{"compound": "cubic MgCu6O8", "space_group": "Fm-3m", "method": "HSE06 hybrid DFT", "calculated energy gap for one spin direction [eV]": 2.16}
{"compound": "tetragonal SnGa2Ti5", "space_group": "I4/mcm", "method": "r2SCAN meta-GGA", "n(Sn 5s) per atom summed over filled states": 1.4, "band center ε_5s − EF of occupied Sn states [eV]": -8.21, "n(Sn 5p) per atom summed over filled states": 3.3, "band center ε_5p − EF of occupied Sn states [eV]": -2.89}
{"compound": "orthorhombic SnScAgSe4", "space_group": "Imma", "method": "r2SCAN+rVV10", "calculated band gap [eV]": 0.00}
{"compound": "tetragonal Pd12ZrY3", "space_group": "P4/mmm", "method": "r2SCAN meta-GGA", "worst-axis ρ0λ [×10⁻¹⁶ Ω m²]": 26.4}
{"compound": "LiTiF5", "space_group": "C2/c", "system": "S on F's site, site 4e at 0 0.93 0.25, in the growth that favours it most", "method": "r2SCAN with HSE06 band edges", "remark": "further charges may be stable", "formation energy (charge +3, Fermi level at VBM) [eV]": -8.35, "formation energy (charge +2, Fermi level at VBM) [eV]": -4.30, "formation energy (charge +1, Fermi level at VBM) [eV]": -1.24, "formation energy (charge 0, Fermi level at VBM) [eV]": 2.25, "formation energy (charge -1, Fermi level at VBM) [eV]": 6.55}
{"compound": "monoclinic K4GeP4S12", "space_group": "C2/c", "method": "BEEF-vdW", "ΔEf [eV/atom]": -0.71}
{"compound": "monoclinic SnCu4SiS6", "space_group": "Cm", "system": "-3.6% biaxial strain in the (001) plane, other dimensions held", "method": "r2SCAN meta-GGA", "lowest optical phonon frequency at Γ (imaginary shown as negative) [cm⁻¹]": 60.84}
{"compound": "rutile SnO2", "method": "vdW-DF3-opt2", "elastic tensor component C33 [GPa]": 391, "elastic tensor component C44 [GPa]": 88.5, "elastic tensor component C66 [GPa]": 190, "measured": "C33 449 GPa (single crystal, ultrasonic pulse superposition), C44 103.7 GPa (single crystal), C66 207.4 GPa (cassiterite (rutile structure), 298 K)"}
{"compound": "InSn2Br5", "space_group": "I4/mcm", "system": "holes", "method": "r2SCAN with spin–orbit coupling", "thermoelectric power (TEP) at 300 K with doping of 1e+18 per cubic centimetre [μV/K]": 662, "thermoelectric power (TEP) at 300 K with doping of 1e+19 per cubic centimetre [μV/K]": 463, "thermoelectric power (TEP) at 300 K with doping of 1e+20 per cubic centimetre [μV/K]": 265, "thermoelectric power (TEP) at 300 K with doping of 1e+21 per cubic centimetre [μV/K]": 76}
{"compound": "triclinic C6H10N3O6PZn", "space_group": "P-1", "method": "r2SCAN+rVV10", "calculated band gap [eV]": 5.03}
{"compound": "PbSn2Se2Te", "space_group": "Cmc21", "method": "PET-OMat-S (machine-learned potential)", "ΔEf [eV/atom]": -0.41}
{"compound": "CaMn(BO3)2", "space_group": "R-3", "method": "r2SCAN+U and HSE06", "static k value": 9.8}
{"compound": "rhombohedral InMg16Sr2", "space_group": "R3m", "method": "r2SCAN meta-GGA", "net spin moment [μ_B/atom]": 0.00}
{"compound": "CsTlRuBr6", "space_group": "P312", "method": "r2SCAN+rVV10", "energy separation between the two highest valence bands [eV]": 0.01}
{"compound": "S in place of Si at the interface of CoSi2(111) on Si(111), type B", "system": "0.65×10¹⁴ per cm²", "method": "r2SCAN meta-GGA", "remark": "an idealized interface; this method failed its lab check", "change in n-type Schottky barrier height (doped − undoped) [eV]": -0.01}
{"compound": "AlH2P3O10", "space_group": "P21/c", "method": "r2SCAN meta-GGA", "CBM effective mass [m0]": 0.53}
{"compound": "orthorhombic WCaON2", "space_group": "Pna2_1", "method": "rev-vdW-DF2", "calculated band gap [eV]": 0.96}
{"compound": "tetragonal SrGaCmO4", "space_group": "I4mm", "method": "r2SCAN meta-GGA", "conduction-band effective mass parallel to the ab plane [m0]": 0.98, "electron mass parallel to the c-axis [m0]": 1.4}
{"compound": "NbO(100)/Rb2O(100) interface", "method": "r2SCAN+rVV10", "shortest film–substrate distance [Å]": 3.31, "interface dipole potential [eV]": 1.92}
{"compound": "C8H18N2Te4", "space_group": "C2/m", "system": "-1.5% biaxial strain in the (100) plane", "method": "r2SCAN+D3(BJ)", "calculated direct gap Eg,dir [eV]": 1.258}
{"compound": "SrZn2TeO6", "space_group": "R-3", "method": "GGA-PBEsol", "CBM effective mass [m0]": 0.38}
{"compound": "MnCo2Al", "space_group": "Fm-3m", "system": "+1.6% biaxial strain in the (001) plane", "method": "r2SCAN meta-GGA", "lowest optical phonon frequency at Γ (imaginary shown as negative) [cm⁻¹]": 234.1}
{"compound": "Ti4SnSe8", "space_group": "R-3m", "method": "r2SCAN meta-GGA", "density of states at the Fermi level with spin-orbit coupling [per eV per atom]": 0.49}
{"compound": "orthorhombic GaMg2PN4", "space_group": "Pmn2_1", "system": "at 600 K", "method": "r2SCAN meta-GGA", "median free path of the heat carriers [nm]": 80, "median vg of heat-carrying phonons [km/s]": 4.7, "median relaxation time of heat-carrying phonons [ps]": 15}
{"compound": "orthorhombic Rb2MoO6Se", "space_group": "Pnma", "method": "r2SCAN meta-GGA", "K/μ": 1.61, "speed of longitudinal sound waves [km/s]": 3.40, "vt [km/s]": 1.98, "vm [km/s]": 2.20, "Debye temperature θD [K]": 252, "κL,min [W m-1 K-1]": 0.61}
{"compound": "orthorhombic BeCd2O3", "space_group": "Cmc2_1", "system": "cadmium monovacancy (V_Cd)", "method": "r2SCAN with HSE06 band edges", "charge-state transition level (−/2−) referenced to the VBM [eV]": 1.35, "charge-state transition level (−/2−) under the CBM [eV]": 0.79}
{"compound": "Li2SrSe2", "space_group": "P-3m1", "method": "r2SCAN shifted to the HSE06 gap", "RI (long-wavelength limit)": 2.12, "ε_inf": 4.49, "real part of the complex refractive index at 589 nm": 2.21, "Δn(λ → ∞)": 0.010, "optical birefringence at 589 nm": 0.010, "Abbe value": 17}
{"compound": "MnV5O12", "space_group": "C2", "method": "r2SCAN+U and HSE06", "stiffness coefficient c44 [GPa]": 26.7, "stiffness coefficient c55 [GPa]": 33.1, "stiffness coefficient c66 [GPa]": 50.4, "stiffness coefficient c15 [GPa]": -0.4, "stiffness coefficient c25 [GPa]": -6.2, "stiffness coefficient c35 [GPa]": 1.2}
{"compound": "orthorhombic Ru4Si3", "space_group": "Pnma", "system": "at 600 K", "method": "r2SCAN meta-GGA", "cubic anharmonic force as a percentage of the harmonic force at classical thermal displacements": 23, "four-phonon share of heat-carrying phonon scattering in per cent": 13, "percentage contribution of tunneling to thermal conductivity": 34}
{"compound": "orthorhombic Ra2PO2N2H", "space_group": "P2_12_12_1", "method": "r2SCAN+D4", "average volume per atom [Å3/atom]": 15.4}
{"compound": "Pb3Si3N8", "space_group": "P-6", "system": "+1.6% biaxial strain in the (0001) plane", "method": "GGA-PBEsol", "average volume per atom [Å3/atom]": 14.1}
{"compound": "cubic CsPbBr3", "space_group": "Pm-3m", "method": "r2SCAN+rVV10 shifted to the HSE06 gap", "coefficient of direct absorption for 589 nm light [per μm]": 0.00, "theoretical maximum power conversion efficiency of a 0.5 μm thick solar cell from direct absorption [%]": 18.7}